Formula  Space group  Case  Functional  Remark  Result  measured
PdAu5Zn6 intermetallic  Cmmm, no. 65  -  r2SCAN  -  states at Fermi level with spin-orbit coupling 0.25 per eV per atom  -
Sr2PdSn3 intermetallic  Cm, no. 8  -  r2SCAN  -  plasma frequency 2.65 eV; rms Fermi velocity 5.30 ×10⁵ m/s; resistivity times mean free path 38.9 ×10⁻¹⁶ Ω m²; lowest plasma frequency 2.14 eV; highest plasma frequency 3.11 eV; resistivity times mean free path along best axis 28.5 ×10⁻¹⁶ Ω m²  -
Ru2PdPt8  C2/m  -  r2SCAN  -  elastic constant (C11) 384 GPa; elastic constant (C12) 217 GPa; elastic constant (C13) 183 GPa; elastic constant (C22) 371 GPa; elastic constant (C23) 212 GPa; elastic constant (C33) 391 GPa  -
CuRuTeO6  C2/c, no. 15  -  r2SCAN  -  calculated band gap with spin-orbit coupling 0.00 eV  -
Mg14ZrAl intermetallic  Amm2, no. 38  -  r2SCAN  -  resistivity times mean free path along worst axis 21.7 ×10⁻¹⁶ Ω m²  -
HfSnBi intermetallic  P4/nmm, no. 129  -  r2SCAN+rVV10  -  mean Bader charge (Hf) 1.37 e; mean Bader charge (Sn) -0.54 e; mean Bader charge (Bi) -0.83 e  -
indium sulfide (In6S7)  P2_1/m, no. 11  -  MS2  -  lattice constant a 9.132 Å; lattice constant b 3.896 Å; lattice constant c 17.287 Å; cell angle β 101.91 degrees  a = 9.09, b = 3.887 Å (crystal structure determination, on the paper's own axes)
alpha-Li3BO3  -  electron carriers  HSE06+SOC  -  Seebeck coefficient at 600 K (doping 1e+18 per cm³) -544 μV/K; Seebeck coefficient at 600 K (doping 1e+19 per cm³) -347 μV/K; Seebeck coefficient at 600 K (doping 1e+20 per cm³) -164 μV/K  -
Hf2RuRh  P4/mmm  4 + 4 superlattice  PBEsol  -  density 13.89 g/cm³; mean distance to the nearest neighbour 2.785 Å; lattice constant a 3.193 Å; lattice constant c 26.31 Å; mean distance from Rh to its 8 nearest neighbours 2.808 Å; mean distance from Ru to its 8 nearest neighbours 2.778 Å  -
Ca2Sc3N4  R-3m  -  PBEsol  -  volume 14.3 Å³/atom  -
HgZnSn2P4  I-4  -  HSE06  -  volume 24.0 Å³/atom  -
CsBaCO3F  P-6m2, no. 187  -  SevenNet-0 (machine-learned potential)  -  lowest optical phonon at the zone centre (negative if imaginary) 58.47 cm⁻¹  -
Tl4TeSe5  I4/m, no. 87  -  r2SCAN+rVV10  -  permittivity at 633 nm (ε1) -9.0; permittivity at 633 nm (ε2) 29  -
chromium fluoride (CrF6)  R-3, no. 148  biaxial ε∥ = +0.75%, (11-20) plane  rev-vdW-DF2  doubtful: two programs disagree under rev-vdW-DF2  volume 12.8 Å³/atom  -
Cu2MnS3  Fdd2  -  r2SCAN  -  elastic constant (C11) 108 GPa; elastic constant (C12) 53.4 GPa; elastic constant (C13) 69.9 GPa; elastic constant (C22) 106 GPa; elastic constant (C23) 69.3 GPa; elastic constant (C33) 92.0 GPa  -
Ba8In2Ga intermetallic  C2/m, no. 12  -  r2SCAN  -  log moment slope with log volume 1.56; hydrostatic bulk modulus 14.3 GPa  -
Li4RhH4  I4/m  -  r2SCAN  -  resistivity rise at 300 K 0.49 % per K; resistivity at 77 K 1.4 μΩ cm; resistivity of 8nm wire along best of three axes at 300 K 21 μΩ cm; current weighted mean free path at 300 K 14 nm; Drude lifetime at 300 K 19 fs; electronic thermal conductivity by Wiedemann Franz at 300 K 47 W/(m K)  -
thallium aluminum sulfide (TlAlS2)  I4/mcm, no. 140  -  PET-OMat-S (machine-learned potential)  -  volume 26.1 Å³/atom  -
yttrium copper antimonide (Y3Cu3Sb4)  I-43d, no. 220  -  r2SCAN  -  shear modulus 54.4 GPa; Young's modulus 134 GPa; Poisson ratio 0.23; density 7.16 g/cm³; hydrostatic bulk modulus 82.1 GPa; universal anisotropy index 0.00  -
Mg2NiSn2 intermetallic  I4_1/amd, no. 141  -  r2SCAN  -  states at Fermi level with spin-orbit coupling 0.40 per eV per atom  -
Ru2AlSn intermetallic  P4/mmm, no. 123  -  r2SCAN  -  absorption of a small sphere in water (400 to 700 nm) 13 μm²/μm³; absorption of a small sphere in water (700 to 1350 nm) 13 μm²/μm³  -
B4CN2  I4_1/amd, no. 141  -  PBEsol  -  net moment 0.00 μB/atom  -
LaHfSbO6  P312  -  r2SCAN  -  bulk modulus 139 GPa  -
Ti2CO(10-17) surface  R-3m, no. 166  -  r2SCAN  -  work function 3.33 eV  -